Ba2BiNbO6 (R-3) / HSE / calculated least direct gap: 3.14 eV / calculated band gap with spin-orbit coupling: 2.72 eV [expt.: Ba2BiNbO6 (double perovskite, R-3): smallest direct gap = 3.24 eV (film, UV-vis transmission and reflection), band gap = 2.8 eV (film, 300 K, UV-vis-NIR absorption)]
Cs2AuF (R-3m) / HSE / calculated least direct gap: 3.23 eV
half-Heusler ScNiBi (F-43m) / HSE / calculated least direct gap: 1.33 eV
Na4Ti5O12 (P-3) / HSE / calculated least direct gap: 4.25 eV
SnClF (tin(II) chloride fluoride) (P4/nmm) / HSE / calculated least direct gap: 3.88 eV / calculated band gap with spin-orbit coupling: 3.22 eV
CsAuH3 (I4/mmm) / r²SCAN+rVV10 / calculated least direct gap: 3.03 eV
SrGaH5 (R-3c) / HSE / calculated least direct gap: 3.96 eV
Ga2BAs2O8(AsO4) (C2) / HSE / calculated least direct gap: 5.63 eV / density: 4.09 g/cm³ / energy above competing phases: 26 meV/atom
CaH2B2O5 (I-42m) / HSE / calculated least direct gap: 6.89 eV
Cs2ThI3Cl3 (P1) / HSE / calculated least direct gap: 4.47 eV
KLuTe2 (P6_3/mmc) / HSE / calculated least direct gap: 2.60 eV
NaLiHgO2 (P4/nmm) / r²SCAN / calculated least direct gap: 2.71 eV
Li2BaSiS4 (I-42m) / HSE / calculated least direct gap: 3.71 eV
Li3CaMnN3 (R-3) / r²SCAN+rVV10 / calculated least direct gap: 1.51 eV [expt.: band gap = 1.19 eV (powder, diffuse reflectance)]
US2O9 (P-1) / HSE / calculated least direct gap: 4.77 eV
KCaSb (Pnma) / r²SCANh / calculated least direct gap: 2.61 eV / density: 3.08 g/cm³ / energy above competing phases: -70 meV/atom
Zr2N2ICl (R3m) / r²SCAN+rVV10 / calculated least direct gap: 2.12 eV
Ag2HgI4 (silver tetraiodomercurate(II)) (I-42m) / HSE / calculated least direct gap: 2.10 eV [expt.: Ag2HgI4 (I-4): band gap = 2.45 eV (nanostructure, diffuse reflectance)]
Sc2MoO6 (P-31m) / HSE / calculated least direct gap: 2.97 eV
Cs2CuSbBr6 (R3m) / HSEsol / calculated least direct gap: 2.90 eV / density: 4.37 g/cm³ / energy above competing phases: 25 meV/atom
TlAgTe (Pnma) / HSE / calculated least direct gap: 1.11 eV / energy above competing phases: -30 meV/atom
ZnAlAsSe (R3m) / HSE / calculated least direct gap: 2.36 eV / density: 4.44 g/cm³
ScSiTe3 (R-3) / HSE / calculated least direct gap: 1.76 eV
LiAlC (F-43m) / HSE / calculated least direct gap: 4.40 eV